r²SCAN predicts that ScMnCoSi₂ (I-4m2) has a magnetic moment on the manganese atom of 2.84 μB, a magnetic moment on the cobalt atom of 0.78 μB and a magnetic moment on the silicon atom of -0.05 μB.

ensemble Monte Carlo (on r²SCAN's valleys corrected by HSE06) predicts that CuPt-type InGaP₂ has a drop in electron drift velocity from its peak to its value at twice the peak field of 27 %, an electron v_d,max of 2.22 10⁷ cm/s, an electric field to reach 90% of the maximum electron drift velocity of 11 kV/cm, a Monte Carlo electron mobility along the field of 3900 cm²/Vs, an electron peak-velocity field of 16 kV/cm and an electron ⟨E⟩ at 100 kV/cm of 0.704 eV.

r²SCAN gives CsGdBeTe₃ (Cmcm) a density ρ of 5.20 g/cm3, a formation energy with respect to competing phases of 22 meV/atom and a cohesive energy of the solid of 3.78 eV atom⁻¹.

vdW-DF2 predicts that Y-124 (Y-124) has an average volume per atom of 15 Å3/atom. As measured, it has a volume of 13.42 Å³/atom (11 K, diffraction).

r²SCAN gives TaNbPd₆ (Pmm2) a CIELAB lightness L* of 79, a CIELAB red-green coordinate a* of 1, a CIELAB b* of -1 and a chroma C* of 1.

r²SCAN+U gives MgFeO₃ (Pnma) an unscreened plasma frequency of 2.21 eV, a √⟨v_F²⟩ of 3.73 ×10⁵ m/s, a resistivity–mean free path product (ρλ) of 40.1 ×10⁻¹⁶ Ω m², a minimum unscreened plasma frequency of 2.15 eV, a maximum plasma frequency of 2.29 eV and a ρλ product along the best axis of 36.3 ×10⁻¹⁶ Ω m².

HSE06 predicts that K₂MnGeCl₆ (P-1) has a calculated direct gap E_g^dir of 3.85 eV.

r²SCAN gives VFe2Ni (P4/mmm) an elastic shear modulus of 80.8 GPa, a Young's modulus E of 210 GPa, a Poisson coefficient of 0.30, a density ρ of 7.91 g/cm3, a bulk modulus B of 173 GPa and a universal elastic anisotropy index of 2.9.

r²SCAN gives Sr₂Rh₂As₂N (C2/m) an optical dielectric constant (real part, 633 nm) of -1.5 and an ε″(633 nm) of 9.6.

r²SCAN gives MnFeRhSi (F-43m) a max. atomic-sphere spin moment m_s of 3.37 μB.

r²SCAN gives KCuCoSe₃ (P2₁/m) a calculated VBM–CBM gap of 0.0 eV.

r²SCAN gives Tb₃Al (Pm-3m) a ⟨q_Bader⟩(Tb) of 0.63 e and a ⟨q_Bader⟩(Al) of -1.89 e.

r²SCAN with spin–orbit coupling gives FePd2Cu2 (C2/m) a spin part of the magnetisation of 0.65 T.

r²SCAN gives CsNa₂Be₆(BO₃)₅ (C2) (remark: signs depend on the cell's orientation) a NLO coefficient d22 of 0.63 pm/V, a NLO coefficient d23 of -0.46 pm/V, a NLO coefficient d14 of -0.21 pm/V and a NLO coefficient d16 of 0.01 pm/V.

HSE06 predicts that Sr2ZnTaO6 (P21/c) has a max abs(m) in O atomic spheres of 0.16 μB and a max abs(m) in Zn atomic spheres of 0.12 μB.

r²SCAN+rVV10 gives Pt₃GeBi₅ (P31m) a ratio of absorption cross-section to particle volume for a small sphere suspended in water at wavelengths of 400 to 700 nm of 11 μm²/μm³ and a ratio of absorption cross-section to particle volume for a small sphere suspended in water at wavelengths of 700 to 1350 nm of 3.8 μm²/μm³.

r²SCAN gives Cu3NbSe2S2 (Cmm2) a formation energy from the elements of -0.7 eV atom⁻¹.

r²SCAN gives TiTaWRu (P4mm) an ε″ (interband, 0.5 eV) of 45, an ε″ (interband, 0.75 eV) of 36, an ε″ (interband, 1 eV) of 31, an ε″ (interband, 1.25 eV) of 30, an ε″ (interband, 1.5 eV) of 32 and an ε″ (interband, 2 eV) of 28.

r²SCAN gives icosahedral boron arsenide (B₆As) (at 600 K) a phonon thermal conductivity of 47 W/m·K, a lattice thermal conductivity κ_pure of isotopically pure material of 49 W/m·K, a lattice thermal conductivity at a crystallite size of 100 nm of 20 W/m·K, a phonon thermal diffusivity of 13 mm²/s, a volumetric heat capacity at constant volume of 3.62 MJ/(m³ K) and a heat-capacity-weighted anharmonic phonon linewidth as a percentage of frequency of 0.55.

r²SCAN gives PtAsP (P2₁/c) a bulk modulus of 163 GPa.

rMS-RPBEl gives YMn2PbSi (I4mm) (on the lattice of YMn2GeSi) a near-Fermi-level density of states (DOS, window half-width ≈ 0.2 eV) of 0.441 states/eV per atom, a spin polarisation of the electronic states near the Fermi level of -18.74 % and a maximum spin magnetic moment on a single atom of 2.030 μB.

r²SCAN predicts that Ca₅Pd₄Pt (P4/mmm) has an average volume per atom of 21 Å3/atom.

r²SCAN+rVV10 predicts that Ba₆RhO₂ (P-1) has a cohesive energy of the solid of 4.02 eV atom⁻¹ and a density ρ of 4.03 g/cm3.

OFR2 predicts that Mn substituting for Hf in AlB2-type HfB2 (P6/mmm) (1 in 8) (remark: doubtful: it includes the strain energy of another functional's geometry) has a substitution energy E_sub of 3.2 eV.

r²SCAN gives La₂AgAl₃ (P6₃/mmc) a La 5d partial density of states at the Fermi level per eV per La atom of 0.80, a La 4f partial density of states at the Fermi level per eV per La atom of 0.086, an Ag 4d partial density of states at the Fermi level per eV per Ag atom of 0.079 and an Al 3p partial density of states at the Fermi level per eV per Al atom of 0.29.

r²SCAN with HSE06 band edges gives F on S's site in RbPt2S3 (R-3m) a no-phonon line energy for electron trapping by the defect in charge state +1 of 1.12 eV, a Franck-Condon shift d_FC for capture of an electron by a center of charge +1 of 0.46 eV, an average phonon energy ⟨ħω⟩ for electron trapping at a defect of charge +1 of 25 meV, a lower-bound estimate of the Huang–Rhys parameter S for electron trapping in charge state +1 of 18.2, a classical barrier for nonradiative electron capture in the +1 charge state of 0.24 eV and an emission peak energy for radiative electron capture in charge state +1 of 0.66 eV.

r²SCAN predicts that YScIn (P4/nmm) has an intrinsic resistivity at 300 K of 136 μΩ·cm.

r²SCAN with spin–orbit coupling predicts that C₈H₂₀F₄O₄Te (P2₁) has a spin splitting ΔE_VB of 0.00 meV and a conduction-electron spin splitting of 22 meV.

r²SCAN predicts that Ca2Cu (C2/m) has a bulk modulus of 25 GPa.

SOGGA gives the (001) surface of Ba3Ga2Si4 (C2/m) (8.8 Å film) (remark: doubtful: it includes the strain energy of another functional's geometry) a specific surface energy of 0.7 J/m^2.

r²SCAN+rVV10 predicts that P-6m2 WN(0001) on I-42d CuGaS2(110) has a closest atomic contact across the interface of 2.32 Å and a dipole-induced potential shift at the interface of 0.946 eV.

r²SCAN predicts that Ta₄Fe₃ (I4/mmm) has an average volume per atom of 15 Å3/atom.